Computed values

Within r2SCAN+rVV10, Cl6 Pb1 Rb2 (Fm-3m) is found to have a phonon free energy at 50 K of 21 meV atom⁻¹, a phonon free energy at 100 K of 13 meV atom⁻¹, a phonon free energy at 200 K of -16 meV atom⁻¹, a phonon free energy at 298 K of -56 meV atom⁻¹, a phonon free energy at 600 K of -224 meV atom⁻¹ and a phonon free energy at 1000 K of -506 meV atom⁻¹.

Within r2SCAN+SOC, Ag4 Au4 Mn1 (I4/mmm) is found to have an orbital moment per Ag atom (M ∥ c) of 0.002 μ_B, an orbital moment per Au atom (M ∥ c) of 0.009 μ_B, an Ag orbital moment for magnetization along [110] of 0.002 μ_B and an Au orbital moment for magnetization along [110] of 0.008 μ_B.

Within r²SCAN, Co3 La2 (Fdd2) is found to have a mean atomic volume of 20 Å³ per atom. In experiments on Co3 La2 (Cmce), the volume is 19.59 Å³/atom (diffraction).

Al2 O7 Pb1 Sb2 (R32) was studied in r²SCAN, where its EFG tensor eigenvalue V<sub>zz</sub> for Pb equals -5.89 ×10²¹ V/m², its EFG asymmetry parameter η at the Pb site equals 0.00, its EFG tensor eigenvalue V<sub>zz</sub> for Al equals -0.48 ×10²¹ V/m², its EFG asymmetry parameter η at the Al site equals 0.00, its Al quadrupolar coupling constant C<sub>Q</sub> (absolute value) equals 1.70 MHz and its max. NQR freq. (Al) equals 0.511 MHz.

Within r²SCAN, Ag7 F12 Si1 (R-3) is found to have a magnetization M of 0.0 μB per atom.

Cl1 Ga1 Te1 (Pnnm) (evaluated at temperature T = 300 K) was studied in r2SCAN+rVV10, where its phonon frequency at which cumulative κ<sub>lat</sub> reaches 50% of the total equals 36 cm-1 and its phonon frequency at which cumulative κ<sub>lat</sub> reaches 90% of the total equals 88 cm-1.

Within r2SCAN+rVV10, Cl4 Li1 Rb1 Sn1 (P2<sub>1</sub>/m) is found to have an EFG tensor eigenvalue V<sub>zz</sub> for Rb of -2.12 ×10²¹ V/m², an EFG asymmetry parameter η at the Rb site of 0.48, a Rb quadrupolar coupling constant C<sub>Q</sub> (absolute value) of 6.85 MHz, a max. NQR freq. (Rb) of 3.56 MHz, an EFG tensor eigenvalue V<sub>zz</sub> for Li of -0.094 ×10²¹ V/m² and an EFG asymmetry parameter η at the Li site of 0.45.

Within r²SCAN, an As dopant on a Se site (AsSe) (site 1 of 5) in a sheet of Ga8 Se5 Te3 (6.67% As-doped) is found to have a total magnetization of the cell of 1 μ_B and a largest on-site spin moment of 0.259 μ_B.

Within PBEsol, Sc1 Zn3 (Pm-3m) is found to have a mean atomic volume of 16 Å³ per atom.

Within r²SCAN, Ag1 La2 Pt1 (P2<sub>1</sub>/m) is found to have a Bader partial charge averaged over La sites of 1.42 e, a Bader partial charge averaged over Pt sites of -1.74 e and a Bader partial charge averaged over Ag sites of -1.11 e.

Al2 Bi1 P1 (R-3m) was studied in PBEsol, where its mean atomic volume equals 20 Å³ per atom.

Ta2Pd9Sn (P4/mmm) was studied in r²SCAN, where its color coordinate L* equals 83, its CIELAB red-green coordinate a* equals -2, its b* equals 3 and its chroma (C*<sub>ab</sub>) equals 3.

Cs2 Np1 O6 Rb3 (C2/m) was studied in r²SCAN, where its Np 5f orbital occupancy per atom equals 3.5, its normalized first moment of the occupied Np 5f projected density of states about the VBM equals -1.61 eV, its O 2p orbital occupancy per atom equals 4.8 and its normalized first moment of the occupied O 2p projected density of states about the VBM equals -1.44 eV.

Within r²SCAN, Tc in Mo at 400 K is found to have a free energy of solute segregation to grain boundaries of -0.497 eV, a segregation energy at the most favourable site of -0.749 eV and a volume misfit of the solute atom of -1.319 Å3.

U2Ir3Zn (P63/mmc) was studied in r²SCAN, where its bulk modulus K equals 196 GPa.

cubic Li<sub>3</sub>Sb (sheared by +3.6% between the [110] and [001] axes) was studied in SevenNet-0 (machine-learned potential) (remark: without LO-TO splitting), where its top zone-centre optical mode equals 311 cm-1.